With r2SCAN with HSE06 band edges, we obtain for interstitial Cu in Nb2O2(SO4)3 (Pna21) (in the growth that favours it most) (remark: further charges may be stable) a formation energy at the VBM for charge state +3 of -5.12 eV, a formation energy at the VBM for charge state +2 of -4.82 eV and a formation energy at the VBM for charge state +1 of -2.46 eV.
With r2SCAN meta-GGA, we obtain for V2Cr2C3 (C2/m) a V/N of 9.8 Å³ per atom.
With r2SCAN+U, we obtain for InAlCrF6 (C2) an elastic modulus c$_{44}$ of 11.0 GPa, an elastic modulus c$_{55}$ of 9.7 GPa, an elastic modulus c$_{66}$ of 13.8 GPa, an elastic modulus c$_{15}$ of 2.6 GPa, an elastic modulus c$_{25}$ of -4.4 GPa and an elastic modulus c$_{35}$ of -1.7 GPa.
With r2SCAN+rVV10, we obtain for Fm-3m CoSi2(111) on R3m MoS2(0001) (remark: this method failed a lab check: work of separation) an interfacial work of separation of 0.378 J m-2.
Calculations on glassy Sb$_{22}$Ge$_{12}$S$_{53}$Se$_{13}$ with r2SCAN+rVV10 (remark: a learned potential made the glass) yield an average Z*(Ge) of 2.65 e, an average Z*(S) of -1.56 e, an average Z*(Sb) of 2.97 e and an average Z*(Se) of -1.20 e.
Calculations on Rb4Pa3UO12 (Im-3m) with r2SCAN meta-GGA yield a ΔE to next VB (same spin) of 1.63 eV and a splitting between the highest spin-up and highest spin-down valence states of 1.59 eV.
With r2SCAN with the coupling to phonons, we obtain for NbCuSi (Pnma, No. 62) (spin-orbit: if heavy) a Sommerfeld constant from r2SCAN with any spin-orbit coupling correction included of 0.72 mJ/(mol K²).
With r2SCAN meta-GGA, we obtain for YRh$_3$P (I4mm, No. 107) an optical dielectric constant (real part, 633 nm) of -0.16 and an ε″(633 nm) of 22.
With r2SCAN meta-GGA, we obtain for Y$_2$MgS$_4$ (Cmc2$_1$, No. 36) a bulk elastic modulus of 75 GPa.
Calculations on Ba$_4$Te$_3$Br$_2$ (C2/m, No. 12) with r2SCAN+rVV10 shifted to the HSE06 gap yield a direct absorption onset at α = 1 μm⁻¹ of 3.08 eV, a theoretical absorption onset relative to the band gap of 0.21 eV, a direct absorption onset at α = 10 μm⁻¹ of 3.51 eV, a direct-transition absorption coefficient α(589 nm) of 0.00 per μm and an ideal PCE at 0.5 μm absorber thickness (direct transitions only) of 3.4 %.
With AM05, we obtain for alpha-titanium carbosilicide a bulk elastic modulus of 199 GPa. As measured, it has a bulk modulus of 206 GPa (diamond-anvil cell XRD).
With r2SCAN+rVV10 with HSE06 band edges, we obtain for a substitutional Fe impurity at the Mg site (Fe$_{\mathrm{Mg}}$) in ordered Mg$_{0.5}$Zn$_{0.5}$Se (R3m, No. 160) (at the chemical potential limit most favorable to the defect) a defect formation energy at mid-gap of 0.33 eV.